CaF2-type PtGa2 | DFT-PBE | density of states within about 0.2 eV of the Fermi level 0.417 states/eV per atom | mean Fermi velocity 9.791 10⁵ m/s
NaIrCdH6 (space group F-43m) | DFT (r2SCAN) | calculated band gap 4.0 eV
Rb2Ac2SeS3 (space group R3m) | r²SCAN+rVV10 | calculated band gap 2.9 eV
Li2CuSb (space group F-43m) | hybrid DFT (HSE06) | calculated least direct gap 1.85 eV
ZnAuF5 (space group P-1) | DFT (r2SCAN) | formation energy -1.8 eV/atom
NaLi2VO4 (space group Pmn21) | r²SCAN+rVV10 | magnetic moment 0.0 μB/atom
AgInSn2S6 (space group I41/amd) | DFT (r2SCAN) | volume 23 Å³/atom
beryllium chloride (space group P3121) | DFT-PBEsol (remark: doubtful) | mean linear thermal expansion coefficient at 300 K 23.14 10⁻⁶/K | thermal expansion coefficient along the c axis at 300 K 7.913 10⁻⁶/K
MoPoTe2 (space group Pmm2) | r²SCAN+rVV10 | volume 29 Å³/atom
ZrC2 (space group P6/mmm) | DFT-PBE | density of states within about 0.2 eV of the Fermi level 0.317 states/eV per atom | mean Fermi velocity 8.143 10⁵ m/s
SrFe2O4 (space group P21/m) | r²SCAN+U | density 4.76 g/cm³ | energy above competing phases 46 meV/atom
potarite (PdHg) | DFT (r2SCAN) | elastic constant C13 119.9 GPa | elastic constant C33 151.6 GPa | elastic constant C44 50.42 GPa | Poisson's ratio (Hill average) 0.383 | longitudinal speed of sound in a polycrystal 3.466 km/s | transverse speed of sound in a polycrystal 1.507 km/s
Cu2ZnCl4 (space group I-4) | hybrid DFT (HSE06) | calculated least direct gap 3.21 eV
ordered Ga0.5Al0.5P (11-20) (space group P3m1), 9.7 Å slab | DFT (LDA) | surface ionization energy 5.8 eV
aluminum bromide (space group R-3) | HSE06+D3 | calculated least direct gap 5.17 eV | density 4.26 g/cm³ | energy above competing phases -353 meV/atom [lab value: AlBr3 (P21/c): density = 3.29 g/cm³ (single crystal, 298 K)]
ScCrP (space group Pnma) | DFT (r2SCAN) | magnetic moment 0.0 μB/atom
rutile germanium dioxide (space group P42/mnm), +3% equibiaxial strain in (100) | DFT (LDA) | energy relative to the unstrained cell 18.33 meV/atom | mean in-plane stress, positive in tension 10.58 GPa
ordered Hf0.25Zr0.75Fe2 (space group R3m) | r²SCAN, from the Fermi surface | mean plasma frequency 3.29 eV
Ta (space group Im-3m), -0.5% biaxial strain in the (001) plane | CHGNet 0.3.0 (machine-learned potential) | volume 18 Å³/atom [lab value: unstrained Ta (Im-3m): volume = 18.06 Å³/atom (diffraction)]
InGaAl2O6 (space group Cm), neutral Al vacancy (6-fold site), 30-atom cell | hybrid DFT (HSE06) | calculated widest gap near the Fermi level 2.185 eV | calculated gap between filled and empty levels 1.361 eV | net spin moment of the cell 3 μB | largest spin moment on one atom 0.689 μB
BiSb3O6 (space group R-3m) | hybrid DFT (HSE06) | calculated band gap 3.6 eV
A15 Ta3Si (space group Pm-3n) | DFT-PBEsol | density of states within about 0.2 eV of the Fermi level 1.047 states/eV per atom | shear modulus (Hill average) 84.14 GPa | Young's modulus (Hill average) 222.9 GPa | elastic constant C11 378.8 GPa | elastic constant C12 128.4 GPa | elastic constant C44 64.18 GPa
LiAgMnS2 (space group I212121) | BEEF-vdW | density 3.91 g/cm³
InBP2 (space group P-4m2) | DFT-PBEsol | shear modulus (Hill average) 51.98 GPa | Young's modulus (Hill average) 133.0 GPa | highest zone-centre vibration of the computed cell 634.5 cm⁻¹ | Poisson's ratio (Hill average) 0.279 | longitudinal speed of sound in a polycrystal 6.176 km/s | transverse speed of sound in a polycrystal 3.419 km/s
RuPo2 (space group Pnnm) | r²SCAN+rVV10 | bulk modulus 102 GPa
Li (space group Im-3m), -1.5% biaxial strain in the (111) plane | DFT-PBEsol | volume 20 Å³/atom [lab value: unstrained Li (Im-3m): volume = 21.61 Å³/atom (293 K, diffraction)]
Li2ThTe3 (space group C2/m) | r²SCAN+rVV10 | magnetic moment 0.0 μB/atom
ammonium hexachloropalladate (space group Fm-3m) | the Bethe-Salpeter equation (on r²SCAN's bands) | total oscillator strength of the first bright exciton 0.14 per nm³ | splitting between the lowest singlet and triplet excitons 317.3 meV | best-polarised oscillator strength of the first bright exciton 0.1 per nm³ | binding energy of the lowest singlet exciton by the Bethe-Salpeter equation 1.062 eV | height of the first bright exciton above the lowest singlet 769 meV
Sc2ZrS4 (space group Cmmm) | r²SCAN with the coupling to phonons | Sommerfeld coefficient γ in r2SCAN 11.82 mJ/(mol K²)
Na4Ti3OsO12 (space group P21/c) | r²SCAN, of the electrons alone, at long wavelengths | refractive index 3.145 | birefringence 0.070
AcIr3Cu2 (space group P6/mmm) | DFT-PBE | density 14.73 g/cm³ | energy above competing phases -20 meV/atom | cohesive energy 5.75 eV/atom | states at Fermi level 0.78 per eV per atom
NaLaHf2S6 (space group C2/m) | DFT (r2SCAN) | volume 26 Å³/atom